Simulation summary

compound; space group; system; functional; remark; result; expt.
RhCu3Ga3; P63/m; -; r²SCAN; -; "Ga-site Vzz -2.73 ×10²¹ V/m²; asymmetry parameter of the electric field gradient at Ga 0.87; magnitude of e²qQ/h at the Ga site 11.3 MHz; maximum gallium nuclear quadrupole resonance (NQR) frequency 6.31 MHz"; -
Ni8Al2P; Immm; -; r²SCAN; -; "ε″ (interband, 3 eV) 9.4; ε″ (interband, 5 eV) 7.0"; -
CaBi2S4; Pnma; at 300 K; r²SCAN+rVV10; -; "lattice thermal conductivity along the a axis 1.1 W/mK; lattice thermal conductivity along the b axis 2.4 W/mK; c-axis phonon thermal conductivity kph 1.0 W/mK"; -
pyrite-type PtP2; Pa-3; -; r²SCAN; -; incompressibility 192 GPa; -
bixbyite In2O3; Ia-3; N-H pair (N_O–H_i); HSE06; N_O–H_i(+4) may not be converged; total magnetisation (charge state +4) 2 Bohr magnetons; -
KI; Fm-3m; -; r²SCAN+rVV10, corrected for spin-orbit coupling; -; ΔHf -1.68 eV per atom; formation enthalpy -327.9 kJ/mol (compiled standard enthalpy)
TmFe5P3; Pnma; -; r²SCAN; -; DOS at EF 0.46 per eV per atom; -
tetragonal FePt(001) on a cubic TiC(100) substrate; -; -; r²SCAN+rVV10; -; "work of separation W_sep 3.52 J/m2; minimum interfacial distance 2.00 angstrom; work function of FePt minus that of TiC -0.09 eV"; -
LiGaAs4; F222; -; HSE06; -; calculated band gap 1.81 eV; -
V2NiAl2B2; Cmmm; -1% biaxial strain in the (001) plane; PBEsol+DMFT; -; "largest paramagnetic-state d-shell local moment at long times 0.248 Bohr magnetons; largest instantaneous d-electron local moment 1.819 Bohr magnetons; quasiparticle mass renormalisation 1.258"; -
argutite (GeO2); -; vacancy-vacancy pair (V_O–V_O); PBE0; v_O–v_O(+4) may not be converged; pair binding energy for V_O (q = +2) + V_O (q = +2) -> (V_O–V_O) (q = +4) (energy cost of separating the pair) -0.57 eV; -
ZrIrGa4; Cmcm; 193Ir Mössbauer spectrum; r²SCAN; -; Ir isomer shift relative to Ir metal 0.30 mm/s; -
Pnma HfSi(210) on Fd-3m C(100); -; -; r²SCAN+rVV10 with HSE06 band edges; this method failed a lab check: a barrier's change between two metals on one substrate; "n-type Schottky barrier height 4.29 eV; p-type Schottky barrier height 1.01 eV"; -
La3Cu2Zn2As4; P-3m1; -; r²SCAN; -; "magnitude of e²qQ/h at the Zn site 2.22 MHz; maximum zinc nuclear quadrupole resonance (NQR) frequency 0.665 MHz"; -
FrAlTe2; P63/mmc; -; HSE06; -; lowest zone-center optical phonon frequency (negative if imaginary) 27.90 cm^-1; -
AlSbSe3; Cmc21; -; r²SCAN+rVV10; -; "density 4.65 g/cm3; energy relative to the most stable decomposition products 32 meV per atom; E_coh per atom 3.54 eV per atom"; -
V2RhGa; I4/mmm; -; r²SCAN; -; ρλ along the worst axis 85.3 ×10⁻¹⁶ Ω m²; -
C13H13N3O2S; P-1; -; HSE06; -; calculated band gap 3.59 eV; -
Y3SnS2; Immm; -; r²SCAN; -; ρλ along the worst axis 27.0 ×10⁻¹⁶ Ω m²; -
Pna21 CdP2(010) on I23 Bi12SiO20(100); -; -; r²SCAN+rVV10; -; minimum interfacial distance 1.64 angstrom; -
rhombohedral EuOF; -; at 300 K; r²SCAN; -; "intragranular κ_lat along the a axis (grain size 100 nm) 6.2 W/mK; intragranular κ_lat along the b axis (grain size 100 nm) 6.2 W/mK; phonon thermal conductivity in the c direction inside one 100 nm grain 3.9 W/mK"; -
Fr2Cd2S3; C2/m; -; r²SCAN+rVV10 shifted to the HSE06 gap; -; "n (λ = 589 nm, E nearly ⊥ ab) 2.23; nb(589 nm) 2.33; refractive index at 589 nm for light polarized at 8° to a 2.33"; -
K2RuZnC6N6; Fm-3m; -; PBEsol; -; ΔHf -0.09 eV per atom; -
VRuPd; Cmc21; -; r²SCAN; -; "real part of the relative permittivity at 633 nm -3.2; imaginary permittivity ε″ at 633 nm 40"; -
Ba2NiSi3; P-62m; -; r²SCAN; -; "electron–phonon coupling constant λ 0.38; share of the total EPC constant due to the three lowest-frequency phonon branches 11 %; SC transition temperature (Tc) 0.15 K; superconducting critical temperature Tc (anisotropic calculation) 0.15 K; Tc^McMillan 0.18 K; Allen-Dynes superconducting critical temperature 0.18 K"; -
MgPaF6; I4/m; -; HSE06; -; calculated band gap 3.90 eV; -
SrCl2F4; Fddd; -; PBE0; -; calculated band gap 5.38 eV; -
Zr3Pd4Bi2Sb2; I-42m; at 300 K; r²SCAN; -; "intragranular κ_lat along the a axis (grain size 100 nm) 3.2 W/mK; intragranular κ_lat along the b axis (grain size 100 nm) 3.2 W/mK; phonon thermal conductivity in the c direction inside one 100 nm grain 2.8 W/mK"; -
CoReO4; Cmmm; -; r²SCAN+U; -; largest sphere-integrated spin magnetic moment 2.54 Bohr magnetons; -
Y5CoSe4; I4/m; -; r²SCAN; -; "occupation n_4d per Y atom 2.1; occupied Y 4d band centre relative to EF -2.83 eV; occupation n_3d per Co atom 7.9; occupied Co 3d band centre relative to EF -1.76 eV; occupation n_4p per Se atom 4.7; occupied Se 4p band centre relative to EF -4.48 eV"; -
PbEu2S3; P-3m1; -; r²SCAN+rVV10; -; "lightness (L*) 53; a* 4; CIE b* 1; C* 4"; -
TlAu2GaS4; I-4; -; HSE06+D3; -; calculated band gap 0.19 eV; -